Experimental results

Task: give the experimental result for BaPdGe (P213, Z = 4, single crystal, single-crystal X-ray diffraction).
Answer: cell volume 310.4 Å³

Q: What cell volume has been measured for Fe3Si (BiF3 type (D03), Fm-3m, 16 atoms per cell)?
A: 180.8 Å³.

Task: give the experimental result for CaMoO3 (Pnma, Z = 4, diffraction).
Answer: cell volume 236.7 Å³

Task: give the experimental result for RbCuC2 (P4/mmm, Z = 1, diffraction).
Answer: cell volume 97.88 Å³

Q: What cell volume has been measured for Cu4Si4Pb4C4ClO28 (I4/m, 90 atoms per cell, diffraction)?
A: 1237 Å³.

Q: What cell volume has been measured for NdMn2Si2 (I4/mmm, 10 atoms per cell, diffraction)?
A: 169.8 Å³.

Task: give the experimental result for CoH7C6N2ClO3 (P21/c, Z = 4, 293 K, diffraction).
Answer: cell volume 867.1 Å³

Q: What cell volume has been measured for NaP2H5O8 (P21/c, 64 atoms per cell, diffraction)?
A: 690.6 Å³.